Calculated properties

* CuBSe2 (space group C2/m, No. 12), absolute temperature 600 K: DFT-r2SCAN cubic forces at classical thermal displacements percent of harmonic 27, tunnelling percent of conductivity 20
* LiNiAcF6 (space group P312): r2SCAN+U hole mass (in the ab plane) 31 m_e, hole mass (along c) 12 m_e
* NaGaNb(PO4)3 (space group R3c): DFT-HSE06 calculated least direct gap 4.27 eV, calculated band gap with spin-orbit coupling 4.26 eV
* BaCuB2O5 (space group C2, No. 5): r2SCAN0 spin moment of Cu 0.79 μB
* Y3MgRhPt2Zn2 (space group Amm2, No. 38): DFT-r2SCAN formation energy -0.93 eV per atom
* C10H8CdN2O2S2 (space group P21/c, No. 14): r2SCAN+rVV10 energy above hull 353 meV/atom, cohesive energy 4.81 eV/atom, density 2.17 g/cm³
* Ge/Si0.59375Ge0.34375Sn0.0625 heterojunction, (001) orientation, at the in-plane lattice constant of Ge: HSE06+SOC electron barrier from the first layer into the second -0.342 eV, hole barrier from the first layer into the second 0.340 eV, calculated first layer's gap 0.716 eV, calculated second layer's gap 0.714 eV
* Ba2CuRhO6 (space group C2/m, No. 12): DFT-r2SCAN states at the Fermi level per eV per atom of its element (Ba 5d) 0.053, states at the Fermi level per eV per atom of its element (Cu 3d) 0.60, states at the Fermi level per eV per atom of its element (Rh 4d) 0.93, states at the Fermi level per eV per atom of its element (O 2p) 0.26
* orpiment (As2S3), tin-for-arsenic substitution (Sn_As), on the 4e position, fractional coordinates 0.38, 0.18, 0.01: DD-RSH-CAM transition level above valence band (+1/0) 0.96 eV, transition level below conduction band (+1/0) 2.07 eV, transition level above valence band (0/-1) 1.28 eV, transition level below conduction band (0/-1) 1.75 eV
* NiAg2Zn5 (space group I4/mmm), neutral Ni vacancy, 32-atom cell, from the pure elements: DFT-r2SCAN formation energy 0.81 eV
* Ti2CoGa2 (space group I41/amd, No. 141): DFT-r2SCAN mean spins with what they induce (Ti) 0.31 μB
* Y3Au4Ga7 (space group Immm, No. 71): DFT-r2SCAN bulk modulus 97 GPa
* ScOF (space group Fddd, No. 70): r2SCAN+SOC valence spin splitting 0.00 meV, valence spin splitting coefficient α 0.00 eV Å, conduction spin splitting 0.00 meV, conduction spin splitting coefficient α 0.00 eV Å
* Fe2MnPd (space group Cmmm, No. 65): DFT-PBEsol (remark: not the ground state; without LO-TO splitting) highest zone-center phonon frequency 301 cm⁻¹
* Co2FeSnO6 (space group R3, No. 146), absolute temperature 300 K: r2SCAN+U frequency below which heat is carried in 100 nm grains (50%) 101 cm-1, frequency below which heat is carried in 100 nm grains (90%) 219 cm-1
* MoO3 (space group Pmc21): DFT-HSE06 calculated least direct gap 3.30 eV [measured: MoO3 (orthorhombic alpha-MoO3, Pnma): smallest direct gap = 3.2 eV (nanostructure, diffuse reflectance spectroscopy)]
* RbCuO2 (space group Cmcm, No. 63): r2SCAN+U calculated least direct gap 1.92 eV
* SrGaAsO (11-20) surface (space group P63mc, No. 186): DFT-r2SCAN surface energy 0.75 J/m²
* LiNbO3-type ZnTiO3, interstitial hydrogen atom (H_i): DFT-HSE06 transition level above valence band (+1/0) 3.70 eV, transition level below conduction band (+1/0) 0.87 eV, transition level above valence band (0/-1) 4.36 eV, transition level below conduction band (0/-1) 0.21 eV
* MgB9N (space group R-3m, No. 166), magnesium vacancy (V_Mg): r2SCAN with HSE06 band edges (remark: further charges may be stable) zero phonon line (electron capture at charge -1) 1.31 eV, relaxation energy (electron capture at charge -1) 0.17 eV, mean phonon energy (electron capture at charge -1) 102 meV, lower bound on the Huang Rhys factor (electron capture at charge -1) 1.7, classical barrier to nonradiative capture (electron capture at charge -1) 1.88 eV, emission peak if radiative (electron capture at charge -1) 1.13 eV
* Li4MnV3O8 (space group C2/m, No. 12): r2SCAN+U energy above hull 33 meV/atom, density 4.19 g/cm³
* ScIr3B4 (space group P63/m): r2SCAN+SOC (remark: The undoped crystal's own electrons and holes change the coefficient by 10 μV/K or more up to 10²¹ per cm³ at 300 K, up to 10²¹ at 600 K and up to 10²¹ at 900 K, and the second set's often at heavier doping and lower temperature too. Those values hang on the overlap, and on giving electrons and holes the same relaxation time. r2SCAN can close a real gap. HSE06 gives these bands no gap) undoped conductivity over relaxation time (300 K) 49 ×10¹⁸ per Ω m s, undoped conductivity over relaxation time (600 K) 51 ×10¹⁸ per Ω m s, undoped conductivity over relaxation time (900 K) 55 ×10¹⁸ per Ω m s
* NiAs-type CrTe (space group P63/mmc, No. 194): DFT-HSE06 lowest optical phonon at the zone centre (negative if imaginary) 47.45 cm⁻¹
* Ge36Te35Se29 glass: r2SCAN+rVV10 (remark: a learned potential made the glass; this method failed its lab check; its conductivities tend to be low) Allen-Feldman thermal conductivity at 300 K 0.141 W/(m K), thermal diffusivity at 300 K 0.112 mm²/s
* pyrite-type MgTe2, absolute temperature 300 K: r2SCAN+rVV10 cubic forces at classical thermal displacements percent of harmonic 21, four phonon percent of heat carrying phonons scattering 22, tunnelling percent of conductivity 2
* SbAs3Te6 (space group P21/m, No. 11): r2SCAN+rVV10 electron density of states mass 0.42 m_e, effective density of conduction states at 300 K 6.9e+18 per cm³, distance to the next conduction band 0.19 eV, hole mass 0.47 m_e, hole density of states mass 0.93 m_e, effective density of valence states at 300 K 2.2e+19 per cm³
* Y2TeH4 (space group R-3m), on the lattice of La2TeH4: MACE-MPA-0 (machine-learned potential) lowest optical phonon at the zone centre (negative if imaginary) 56.65 cm⁻¹
* Li2BaZrF8 (space group I-4): r2SCAN shifted to the HSE06 gap onset of direct absorption at 1 per μm 8.45 eV, calculated onset above band gap 0.10 eV, onset of direct absorption at 10 per μm 8.83 eV, direct absorption at 589 nm 0.00 per μm, efficiency of an ideal solar cell 0.5 μm thick by direct absorption 0.0 %
* VPd12Bi3 (space group P4/mmm, No. 123): DFT-r2SCAN formation energy -0.23 eV per atom
* BaSrCuGe2Si (space group Fmmm, No. 69): DFT-r2SCAN field gradient Vzz (Ge) 5.42 ×10²¹ V/m², field gradient's asymmetry (Ge) 0.15, quadrupole coupling size (Ge) 25.7 MHz, highest NQR line (Ge) 4.27 MHz, field gradient Vzz (Si) 2.57 ×10²¹ V/m², field gradient's asymmetry (Si) 0.46
* LaMnAs2 (space group I4/mmm, No. 139): DFT-r2SCAN plasma frequency 2.98 eV, rms Fermi velocity 3.18 ×10⁵ m/s, resistivity times mean free path 26.3 ×10⁻¹⁶ Ω m², lowest plasma frequency 1.06 eV, highest plasma frequency 3.58 eV, resistivity times mean free path along best axis 19.9 ×10⁻¹⁶ Ω m²
* RbGd3F10 (space group P63mc, No. 186), absolute temperature 300 K: DFT-r2SCAN lattice thermal conductivity 1.6 W/(m K), isotopically pure lattice thermal conductivity 1.6 W/(m K), lattice thermal conductivity in 100 nm grains 1.3 W/(m K), lattice thermal diffusivity 0.64 mm²/s, isochoric heat capacity 2.51 MJ/(m³ K), heat capacity weighted anharmonic linewidth percent of frequency 3.7